Computed values

When SrRu2Si2 in I4/mmm is calculated with HSE, the density of states within about 0.2 eV of the Fermi level is 0.144 states/eV per atom, the shear modulus (Hill average) is 70.86 GPa, the Young's modulus (Hill average) is 163.1 GPa, the elastic constant C11 is 257.6 GPa, the elastic constant C12 is 69.02 GPa and the elastic constant C13 is 27.80 GPa.

When C19H14Au2Cl2NP in P-1, no. 2 is calculated with r2SCAN+rVV10, the volume is 12 Å³/atom.

When BeF2 in I41/a is calculated with r2SCAN0, the theoretical band gap is 11.7 eV.

When ScZr2AgN in P4/mmm is calculated with r²SCAN, the quadrupole coupling size (N) is 0.297 MHz and the highest NQR line (N) is 0.222 MHz.

When VAgTeO6 in P-31c, no. 163 is calculated with r2SCAN+U, the net moment is 0.0 μB/atom.

We ran HISS on the TiMn2Se4(010) surface in Cm, no. 8 (film thickness 8.7 Å) and found that its density of states within about 0.2 eV of the Fermi level is 0.149 states/eV per atom, its spin polarisation near the Fermi level is 100 % and its largest spin moment on one atom is 4.638 μB.

We ran vdW-DF2 on MgCs2Ge3Se8 in P212121, no. 19 and found that its volume is 35 Å³/atom. In experiments on it, the volume is 30.95 Å³/atom (293 K, diffraction).

We ran GGA-PBEsol on L21 InAu2Yb and found that its density is 13.93 g/cm³, its energy above competing phases is 2 meV/atom and its states at Fermi level is 0.74 per eV per atom.